Compound, Space group, System, Theory, Calculated band gap [eV], experiment
Bi2GaK3, Ibam, -, hybrid DFT (HSE06), 0.58, -
GeLaMn, P4/nmm, -2% uniaxial strain along [001], hybrid DFT (HSE06), 0.00, -
double perovskite MoO6Sr2Zn, I4/m, -, DFT (r2SCAN), 2.53, "band gap 2.7 eV (powder, diffuse reflectance)"
Ag2CsO4V, I-42m, -, DFT (r2SCAN), 1.97, -
CoMn, Pmma, +0.5% biaxial strain in the (001) plane, HSEsol, 0.00, -
AlGa2MgPd4, R-3m, -, DFT (r2SCAN), 0.00, -
Ca2O6TaW, P2_1/m, -, r2SCAN+U, 1.75, -
Rh6V3W, P2_1/m, -, DFT (r2SCAN), 0.00, -
CMgMnRu2, P4/mmm, -, DFT (r2SCAN), 0.00, -
ordered Hg0.5Zn0.5Se0.5Te0.5, R3m, -, hybrid DFT (HSE06), 0.29, -
AgRb3Si4, Pmmn, -, hybrid DFT (HSE06), 1.72, -
ordered Mg0.25Cd0.5Zn0.25Se, I-4, -, DD-r2SCANH with spin-orbit coupling, 2.56, -
B3HfTi, Cmcm, -, DFT (r2SCAN), 0.00, -
CrMn5Ti4, P4/mmm, -, DFT (r2SCAN), 0.00, -
AgLaMo2O8, I-4, +3% biaxial strain in the (001) plane, r2SCAN+rVV10, 2.80, -
CoCu4S4, I-42m, -, hybrid DFT (HSE06), 0.13, -
CsFePdF6, P312, -, hybrid DFT (HSE06), 4.14, -
Cl4CsFeRb, P-1, -, hybrid DFT (HSE06), 3.65, -
Mg2SbSe3F, P-3m1, -, r2SCAN+rVV10, 0.98, -
rock-salt LaN, Fm-3m, at 3 GPa, WC, 0.00, -
CuSb2Xe4F20, I-4, -, r2SCAN+U+rVV10, 2.95, -
C14H15NO7, P2_1, -, hybrid DFT (HSE06), 3.67, -
Bi8Te3, R-3m, -1% uniaxial strain along [0001], rev-vdW-DF2, 0.00, -
C14H4S12, P-1, -, HSE06+D3(BJ), 2.01, -
A15 GeNb3, -, -, DFT (r2SCAN), 0.00, "band gap 0 eV (a metal, no gap)"
CsAuMgTe2, Cmme, -, hybrid DFT (HSE06), 2.87, -
BiAuOTe, P4/nmm, -, hybrid DFT (HSE06), 0.52, -
Br4GdLa3O4, P4mm, -, hybrid DFT (HSE06), 5.36, -
BrClGdH, P-3m1, -, hybrid DFT (HSE06), 4.89, -
Fr2TeO2F4, C2/m, -, DFT (r2SCAN), 3.74, -
AlO3Y perovskite, -, +1% biaxial strain in the (001) plane, r2SCAN0, 8.67, -
CoIn2O8Rh, P-1, -, hybrid DFT (HSE06), 0.00, -